Calculated properties

When AlCZr2 [R-3m] is calculated with DFT-r2SCAN, the resistivity ρ at 300 K is 24.0 uOhm cm.

When AuCaScSn [F-43m] is calculated with DFT-r2SCAN, the spectral reflectance R(λ) at 450 nm is 48 %, the spectral reflectance R(λ) at 550 nm is 49 %, the spectral reflectance R(λ) at 633 nm is 44 % and the spectral reflectance R(λ) at 650 nm is 44 %.

When BiCuO2 [R-3m] is calculated with DFT-r2SCAN, the average net Bader charge per Bi atom is 1.94 e, the average net Bader charge per Cu atom is 0.57 e and the average net Bader charge per O atom is -1.25 e.

When cubic barium metastannate is calculated with r2SCAN + SOC, the relaxation-time-normalized electrical conductivity of the undoped crystal at 900 K is 0.00091 ×10¹⁸ per Ω m s.

We ran r2SCAN+rVV10 on TiAl(001) [P4/mmm] on PtSi(011) [Pnma] and found that its work of separation (WoS) is 3.81 J/m2, its minimum distance across the interface d_min is 2.39 angstrom and its Φ(TiAl) − Φ(PtSi) is -0.296 eV.

When Ca2LaMg9 [R-3m] is calculated with DFT-r2SCAN, the density of states at the Fermi level is 0.65 per eV per atom.

We ran DFT-r2SCAN on S4SeZn5 [P3m1] (remark: signs depend on the cell's orientation) and found that its linear electro-optic coefficient r33 is 2.03 pm/V, its linear electro-optic coefficient r13 is -0.94 pm/V, its linear electro-optic coefficient r51 is -0.91 pm/V and its linear electro-optic coefficient r22 is 0.04 pm/V.

We ran DFT-r2SCAN on F3KPd [Pm-3m] and found that its occupation n_3p per K atom is 6.0, its VBM-referenced center of mass of the occupied K 3p partial DOS is -12.35 eV, its occupation n_4d per Pd atom is 8.3, its VBM-referenced center of mass of the occupied Pd 4d partial DOS is -1.63 eV, its occupation n_2p per F atom is 5.7 and its VBM-referenced center of mass of the occupied F 2p partial DOS is -4.03 eV.

When aluminium antimonide (AlSb) [P42/mnm] is calculated with HISS, the lowest zone-center optical phonon frequency (negative if imaginary) is 21.09 cm^-1.

When AgCCoY2 [P4/mmm] is calculated with DFT-r2SCAN (remark: The state that began with all its spins parallel has lost its moments, and lies 36 meV per spin above this order in r2SCAN, which is far less than parallel spins do in the model. So its spins don't follow the model, and none of these values can be relied on), the mean Co spin magnetic moment including the spin polarization it induces is 0.58 μB.

When chalcopyrite cadmium germanium diarsenide (sheared by +3.6% between the [001] and [110] axes) is calculated with DFT (LDA) (remark: without LO-TO splitting), the highest optical phonon frequency at Γ is 269 cm^-1. When CdGeAs2 (I-42d) is measured, the highest zone-centre phonon is 274 cm⁻¹ (at room temperature, by Raman scattering, on a slice of an ingot).

We ran r2SCAN+rVV10 on amorphous Ge29As22Se27S22 (remark: a learned potential made the glass; this method failed its lab check; its conductivities tend to be low) and found that its kAF (T = 100 K) is 0.149 W/m-K, its kAF (T = 150 K) is 0.161 W/m-K, its kAF (T = 200 K) is 0.166 W/m-K, its kAF (T = 250 K) is 0.169 W/m-K, its kAF (T = 400 K) is 0.172 W/m-K and its kAF (T = 500 K) is 0.173 W/m-K.